First-principles data

CAM-B3LYP gives Hg3AsS4Br (P63mc) (at the r²SCAN equilibrium geometry) a calculated bandgap of 5.03 eV. In experiments on it, the band gap is 2.43 eV (optical absorption).
hybrid DFT (HSE06) gives PaICl6 (P-1) a calculated bandgap of 2.82 eV.
DFT (r2SCAN) predicts that SrGeSe2 (Pmc21) has a calculated bandgap of 0.97 eV.
evGW0@r²SCAN gives Ag4Zn2SnSiO8 (P1) (-2.4% (100) biaxial strain, out-of-plane dimension fixed) a calculated bandgap of 1.59 eV.
DFT (r2SCAN) gives LiGd4Pd2Sb (I4/mcm) a calculated bandgap of 0.00 eV.
hybrid DFT (HSE06) predicts that Cs3Mg2HgCl9 (P-3m1) has a calculated bandgap of 3.39 eV.
DFT (r2SCAN) gives Zr3TaSi2 (Fmm2) a calculated bandgap of 0.00 eV.
r²SCAN+rVV10 gives K3SbTe4 (I-43m) a calculated bandgap of 0.55 eV.